First-principles data

Calculations on a randomly mixed alloy of Y1.5Zr4.5FeSb2 (No. 189) with r²SCAN+rVV10 (remark: The cell didn't keep the structure that is given, since the atoms of one kind of site moved 0.14 Å together, so its values are those of a distorted form) yield a ΔEf of -0.53 eV per atom. Calculations on ScHfS3 (No. 11) with r2SCAN yield a ΔEf of -1.93 eV per atom. With PBEsol, we obtain for Cu3PtGa4 (No. 123) a ΔEf of -0.13 eV per atom. Calculations on Ag2In3Ga9 (No. 71) with r2SCAN yield a ΔEf of 0.06 eV per atom. With r²SCAN+SOC, we obtain for Mg2ZrCu (I4/mmm) a ΔEf of -0.08 eV per atom. Calculations on CaBiN (No. 59) with rev-vdW-DF2 yield a ΔEf of -0.54 eV per atom. Calculations on TaZr2CN2 (No. 107) with r²SCAN+SOC yield a ΔEf of -1.39 eV per atom. With r2SCAN, we obtain for LaMgCo2Ge2 (No. 99) a ΔEf of -0.40 eV per atom. With r2SCAN, we obtain for K2CrTe3O12 (C2/m) a ΔEf of -1.47 eV per atom. With MS1, we obtain for InSbSTe2 (No. 8) (remark: doubtful: it relaxed to a cell whose proportions differ from the given one's by over 8%) a ΔEf of 0.03 eV per atom. Experiment gives CuCrO2 (delafossite 3R, R-3m) a formation enthalpy of -670.8 kJ/mol, or -1.738 eV/atom (powder, 298 K, third-law analysis of literature emf data with measured heat capacity). With r²SCAN+U, we obtain for CuCrO2 (C2/m) a ΔEf of -1.75 eV per atom. Calculations on CaZnOS (calcium zinc oxysulfide) (No. 186) with r2SCAN yield a ΔEf of -2.10 eV per atom. Calculations on La5GeBi2 (Pbam) with r²SCAN+rVV10 yield a ΔEf of -0.97 eV per atom. Calculations on Ca2Mg17 (No. 166) with r2SCAN yield a ΔEf of -0.03 eV per atom. Calculations on Pt4SeS3 (No. 121) with r2SCAN yield a ΔEf of -0.49 eV per atom. Calculations on Te3Se3 (No. 146) with r²SCAN+rVV10 yield a ΔEf of -0.01 eV per atom.